formula, symmetry, case, experiment, method, remark, result
zincblende CdTe, F-43m, at 1.5 GPa, CdTe (F-43m) at ambient pressure: highest zone-centre phonon 141 cm⁻¹ (Raman scattering), DFT (PBEsol), without LO-TO splitting, top zone-centre optical mode 150 cm-1
rhombohedral aluminum chromium oxide (Al3CrO6), R3, -, -, PBEsol+U+V (U and V by linear response), -, maximum local magnetic moment (PBEsol+U+V) 2.47 Bohr magnetons
monoclinic ZnTeO4, P2/c, -, -, DFT (PBEsol), doubtful, hole effective mass mh* harmonically averaged over directions 1.676 m₀
tetragonal Cu2PSe4, I-42m, -, -, DFT (PBEsol), -, Allen–Dynes logarithmic average frequency 11.3 meV; intrinsic London penetration depth 95 nm; superconducting coherence length in the clean limit 76 nm; superconducting gap variation over the Fermi surface 20 %; electron–phonon coupling constant times mean square phonon energy 246 meV²
Ta2AlN3, P-6, -, -, DFT (PBEsol), -, average volume per atom 10.7 A^3/atom
tetragonal rubidium lithium iodide (RbLiI2), P4/mmm, -, -, DFT (PBEsol), -, effective mass of electrons 0.35 m₀
Pa3Ru3Ga8, Immm, -, -, "r²SCAN, from the Fermi surface", -, average unscreened plasma frequency 2.20 eV
hexagonal intermetallic GdPt3, P63/mmc, -, -, r2SCAN meta-GGA, -, maximum atomic magnetic moment μ_max 7.01 Bohr magnetons; μ_0M_s 0.00 T; absolute spin polarisation at the Fermi level 0.0 %; E(lowest non-FM order) − E(FM) -3 meV per magnetic atom